1. HgIn$_{2}$Se$_{2}$ [R$\bar{3}$m, no. 166]: vdW-DF3-opt2 volume per atom 31.3 Å^3/atom
2. K2NbO3F [I4mm]: PBEsol ε$_{s}$ 99.8
3. ZrPtAuZn [F$\bar{4}$3m, no. 216]: r2SCAN average Zr Bader charge 1.85 e, average Pt Bader charge -1.30 e, average Au Bader charge -0.98 e, average Zn Bader charge 0.43 e
4. Hf$_{2}$ON$_{2}$ [P1, no. 1], H$_{\mathrm{i}}$ center, at the chemical potential limit most favorable to the defect: r2SCAN with HSE06 band edges formation energy ΔE$_{f}$ with the Fermi level at the center of the bandgap 0.58 eV
5. Ni with Fe in solid solution (600 K): r2SCAN ΔG$_{seg}$ at grain boundaries -0.107 eV, segregation energy at the most favorable site -0.100 eV, solute-induced volume change ΔV per solute atom 1.210 Å³
6. LaAgSe$_{2}$ [P2$_{1}$2$_{1}$2$_{1}$, no. 19]: r2SCAN+rVV10 C$_{11}$ 73.2 GPa, C$_{12}$ 35.9 GPa, C$_{13}$ 46.2 GPa, C$_{22}$ 59.6 GPa, C$_{23}$ 40.1 GPa, C$_{33}$ 87.7 GPa
7. Cu$_{2}$CdSnTe$_{4}$ [I$\bar{4}$2m, no. 121], H$_{\mathrm{i}}$ center: r2SCAN+rVV10 with HSE06 band edges trap level E$_{t}$ − E$_{v}$ (-1/+1) 0.58 eV, trap depth E$_{c}$ − E$_{t}$ (-1/+1) 0.13 eV
8. AgSnGeO$_{5}$ [C2/c, no. 15]: r2SCAN magnitude of C$_{Q}$(Ge) 22.0 MHz, Ge NQR frequency ν$_{NQR}$ (highest line) 3.66 MHz
9. Pb [Im$\bar{3}$m, no. 229], +1% [001] uniaxial strain: PET-MAD-S 1.6 (machine-learned potential) volume per atom 31.2 Å^3/atom [experiment: unstrained Pb (Fm-3m): volume = 30.32 Å³/atom (diffraction)]
10. Bi$_{5}$Nb$_{2}$O$_{12}$ [C2/m, no. 12]: r2SCAN shifted to the HSE06 gap refractive index n (λ → ∞) 2.56, optical permittivity ε$_{opt}$ 6.54, real part of the complex refractive index at 589 nm 2.40, long-wavelength birefringence 0.109, 589 nm birefringence 1.069, optical absorption edge at 1 μm⁻¹ (direct transitions only) 1.75 eV
11. Cs3AcNp2O9 [P-3m1]: r2SCAN volume per atom 17.9 Å^3/atom
12. Cs$_{3}$GaGe$_{2}$O$_{7}$ [C2/c, no. 15]: r2SCAN convex hull distance ΔE$_{hull}$ 0.0 meV per atom, cohesive energy 4.50 eV/atom, mass per unit volume 4.65 g/cm3